Computed values

Formula  Symmetry  Case  Theory  Electronic heat capacity coefficient γ [mJ/(mol K²)]  experiment
CoPdRu  P3m1  -  PBEsol+DMFT  39.12  -
merenskyite (palladium ditelluride) (PdTe2)  -  -  PBEsol+DMFT  3.441  Sommerfeld coefficient 6 mJ/(mol K²) (from 0.4 to 3 K, from the normal state's heat capacity, on a single crystal)
TaV₄  I4/m  -  PBEsol+DMFT  26.975  -
TiPt2In  P4/mmm  -  PBEsol+DMFT  8.648  -
AuCu₄Ni₂  P1̄  -  PBEsol+DMFT  11.781  -
Ni₂PdRu  P4/mmm  cell parameters taken from MnPdNi₂  PBEsol+DMFT  24.328  -
ordered W₀.₅Mo₀.₅Co₄Al  P3m1  -  PBEsol+DMFT  28.878  -
CrPt  P4/mmm  -  PBEsol+DMFT  28.88  -
CaRuPtSi2  I-4m2  -  PBEsol+DMFT  3.620  -
HfNi₈  I4/mmm  -  PBEsol+DMFT  66.978  -
CGaMo₂ MAX phase  -  -  PBEsol+DMFT  5.848  -
AlMnPb  P4/nmm  cell parameters taken from MnAlGe  PBEsol+DMFT  49.35  -
Nb2MoRu9  P-3m1  -  PBEsol+DMFT  36.64  -
TaNiSi  F-43m  -  PBEsol+DMFT  5.307  -
Co₂Hf₂InIr₂Zn  P4̄m2  -  PBEsol+DMFT  30.504  -
AgNiSc₂  P4/mmm  -  PBEsol+DMFT  7.812  -
Fe₂NdSi₂ (101) surface  I4/mmm  3.7 Å thick film  PBEsol+DMFT  31.635  -
Al₂B₂Fe₃ (110) surface  Cmmm  5.7 Å thick film  PBEsol+DMFT  66.080  -
TiAuGeSi  P4/nmm  -  PBEsol+DMFT  4.920  -
In₃Rh₂Sc₃ (101̄0) surface  P6̄2m  6.4 Å thick film  PBEsol+DMFT  16.008  -
CoNi5  Cmmm  (010) surface, 10.4 Å film  PBEsol+DMFT  185.22  -
ZrCoGe  Pnma  -  PBEsol+DMFT  6.405  -
MgCo3Al2  -  (110) film, about 8 Å thick, with In for the outermost Al  PBEsol+DMFT  34.200  -
BaRh  P6₃/mmc  -  PBEsol+DMFT  3.384  -